[r2SCAN meta-GGA] Y4ScP5 in I4/m: heat of formation = -1.81 eV/atom
[Boltzmann equation in the hybrid HSE06] orthorhombic LaRbF4 in Pnma: off-diagonal fraction κ_OD/κ_L at room temperature from phonon Boltzmann transport at the HSE06 level = 20.00 %, ratio of largest to smallest principal lattice thermal conductivity at room temperature from the phonon Boltzmann equation at the HSE06 level = 1.99, phonon thermal conductivity κ_ph in the direction where it is lowest, from the Boltzmann equation with HSE06 at room temperature = 1.14 W/m·K, average fractional linewidth Γ/ω at room temperature from the HSE06 phonon BTE = 4.80 %, Tr(κ_ph)/3 at room temperature at the HSE06 level = 1.69 W/m·K
[r²SCAN+U] MnTe2O5 in Pbcn: single-crystal elastic constant C44 = 24.3 GPa, single-crystal elastic constant C55 = 45.7 GPa, single-crystal elastic constant C66 = 30.3 GPa
[r²SCAN+rVV10] monoclinic NaRb2Br3 in C2/c: Na–Br nearest-neighbor distance = 3.03 angstrom, Rb–Br nearest-neighbor distance = 3.32 angstrom
[HSE06 hybrid DFT] Tutton salt Tl2Ni(SO4)2·6H2O: maximum absolute local magnetic moment on Ni (atomic-sphere integration) = 1.74 μB
[r2SCAN meta-GGA] trigonal MnAs2O6 in P-31m, (0001) face: surface energy σ = 0.93 J/m2
[r2SCAN meta-GGA] Ti3AlC2 in P63/mmc: coefficient of thermal expansion (CTE) in the a direction at room temperature = 6.5 ×10⁻⁶ K⁻¹, coefficient of linear thermal expansion (CLTE) parallel to b at room temperature = 6.5 ×10⁻⁶ K⁻¹, coefficient of thermal expansion (CTE) in the c direction at room temperature = 6.5 ×10⁻⁶ K⁻¹ [experimental value: linear thermal expansion coefficient = 8.3 10⁻⁶/K (powder, in the basal plane, 298 to 1073 K, high-temperature X-ray diffraction), linear thermal expansion coefficient = 10.2 10⁻⁶/K (312 MAX phase, along c, high-temperature diffraction)]
[r2SCAN meta-GGA] tetragonal Au3Ca4As in I4/mmm: interband contribution to ε_2 at 3 eV = 5.5, interband contribution to ε_2 at 5 eV = 5.4